Computed values

| Compound | Space group | Case | expt. | Theory | Remark | Result |
|---|---|---|---|---|---|---|
| C11H12Cl2N6O | P-1 | - | - | r2SCAN+rVV10 | - | ΔH$_f$ -0.2 eV atom⁻¹ |
| Mg$_6$In$_2$N | Fm-3m, no. 225 | - | - | r²SCAN | - | ε$_1$ at 633 nm -5.0; ε″(633 nm) 20 |
| Ba$_2$TaNb$_4$O$_9$ | P4/mmm, no. 123 | - | - | r²SCAN | - | net magnetization 0.0 Bohr magnetons per atom |
| Ba$_2$Pt$_3$O$_8$ | C2/m, no. 12 | - | - | r²SCAN | - | average volume of barium atoms by Bader partitioning 26.0 Å^3; average volume of platinum atoms by Bader partitioning 13.5 Å^3; average volume of oxygen atoms by Bader partitioning 13.4 Å^3 |
| VWSi$_4$ | C2/m, no. 12 | - | - | r²SCAN | - | reflectance (λ = 450 nm) 48 %; reflectance (λ = 550 nm) 46 %; reflectance (λ = 633 nm) 41 %; reflectance (λ = 650 nm) 40 % |
| Hf$_2$Pt$_9$Sn | P4/mmm, no. 123 | - | - | r²SCAN | - | imaginary part of the dielectric constant due to interband transitions at 3 eV 25; imaginary part of the dielectric constant due to interband transitions at 5 eV 10 |
| Zr3TiZn8 | R3m | - | - | r²SCAN | - | compression modulus 114 GPa |
| Hf$_2$GaSb$_3$ | P-4m2, no. 115 | at p = 6 GPa | - | PBEsol | - | lowest q = 0 optical phonon frequency ν$_{opt}$ (minus sign if imaginary) 85.34 cm-1 |
| Ca$_2$NpN$_3$ | C2/m, no. 12 | - | - | r²SCAN | - | nearest-neighbour Np–N distance 2.28 Å; nearest-neighbour Ca–N distance 2.43 Å |
| 3R-niobium(IV) selenide | R3m, no. 160 | - | volume 21.62 Å³/atom (diffraction) | GFN1-xTB (tight binding) | doubtful: it relaxed to a cell whose proportions differ from the given one's by over 8% | average volume per atom 18 Å³/atom |
| BiCuW$_2$O$_8$ | P-1, no. 2 | Cu-on-Bi antisite defect | - | r2SCAN with HSE06 band edges | further charges may be stable | zero-phonon transition energy for electron capture by the q = -1 defect 1.44 eV; Franck–Condon shift for electron capture at charge -1 0.26 eV; PL peak position for radiative electron capture by the -1 charge state 1.19 eV; 300 K emission peak width (FWHM) for capture of a CBM electron by the -1 charge state 0.27 eV |
| CoIr$_3$Sb$_4$S$_4$ | R3, no. 146 | - | - | PBEsol | without LO-TO splitting | highest phonon wavenumber at q = 0 (without LO–TO splitting) 367 cm-1 |
| Ba$_8$As$_3$NI$_4$ | R-3m, no. 166 | - | - | r2SCAN+rVV10 | - | E$_{hull}$ 41 meV per atom; E$_{coh}$ 3.95 eV atom⁻¹; density 4.93 g/cm3; formation energy E$_f$ calculated with spin–orbit coupling (SOC) -1.598 eV atom⁻¹ |
| Cs2Bi2SnS6 | C2/m | - | - | r2SCAN+rVV10 | - | average volume of cesium atoms by Bader partitioning 37.2 Å^3; average volume of bismuth atoms by Bader partitioning 22.2 Å^3; average volume of tin atoms by Bader partitioning 14.8 Å^3; average volume of sulfur atoms by Bader partitioning 31.4 Å^3 |
| Zr$_3$Nb$_3$SiAs$_2$ | P-62m, no. 189 | - | - | SevenNet-0 (machine-learned potential) | without LO-TO splitting | highest phonon wavenumber at q = 0 (without LO–TO splitting) 354 cm-1 |
| Sb(01-12)/single-layer PbI$_2$ junction | - | - | - | r2SCAN+rVV10 | - | work of separation without relaxation 0.226 J m-2; interlayer spacing at the contact 3.611 Å; work function Φ of the contact 4.184 eV; shift of the vacuum level caused by the 2D overlayer -0.059 eV |
| SrLaIr$_4$ | F-43m, no. 216 | - | - | r²SCAN | - | Poisson's ratio (Voigt–Reuss–Hill average) 0.361; speed of sound (longitudinal, polycrystalline) 4.119 km/s; transverse sound velocity v$_t$ of the polycrystalline aggregate 1.920 km/s; Θ$_D$ (elastic) 241.1 K |
| SbPS4 | P-1 | S on Sb's site, site 2i at 0.14 0.98 0.34 | - | r2SCAN+rVV10 with HSE06 band edges | - | 300 K emission peak width (FWHM) for capture of a CBM electron by the 0 charge state 0.49 eV |
| ilmenite FeTiO3 | R-3 | - | a = 5.093, c = 14.055 Å (ilmenite, 298 K, X-ray diffraction) | r2SCANh | - | lattice parameter along the a axis 5.065 Å; unit-cell parameter c 14.055 Å |
| Ta$_3$Nb$_6$Mo | P2$_1$/m, no. 11 | - | - | PBEsol+DMFT at 600 K with a fixed double counting | - | magnetic-ion PDOS normalized to the total DOS at the poorer DMFT gap edge (0 when the gap is absent or determined by a wide band) 0.00 % |
| Sr$_2$SnPbSi | Pm, no. 6 | ε$_{biax}$ = +1.2% in the (010) plane | - | PBEsol | - | lowest q = 0 optical phonon frequency ν$_{opt}$ (minus sign if imaginary) 50.03 cm-1 |
| Lu2S3 | Pbcn | - | - | r2SCAN+rVV10 | - | ΔH$_f$ -2.3 eV atom⁻¹ |
| MnCu$_4$In | P6$_3$mc, no. 186 | neutral Mn-on-In antisite defect, calculated in a cell of 36 atoms | - | HSE06 | - | electronic density of states near the Fermi level (within about 0.4 eV) 0.248 states/eV per atom; electron spin polarization in an energy window around E$_F$ 7.17 %; net spin magnetisation per cell 30.86 μB; maximum local spin moment 4.505 μB |
| MgBeO$_2$ | Pna2$_1$, no. 33 | Li atom occupying a Be lattice site, in the growth limit that most favours this defect | - | r2SCAN with HSE06 band edges | further charges may be stable | charge-state +1 formation energy (E$_F$ at the VB maximum) 1.38 eV; charge-state 0 formation energy (E$_F$ at the VB maximum) 1.26 eV; charge-state -1 formation energy (E$_F$ at the VB maximum) 3.31 eV |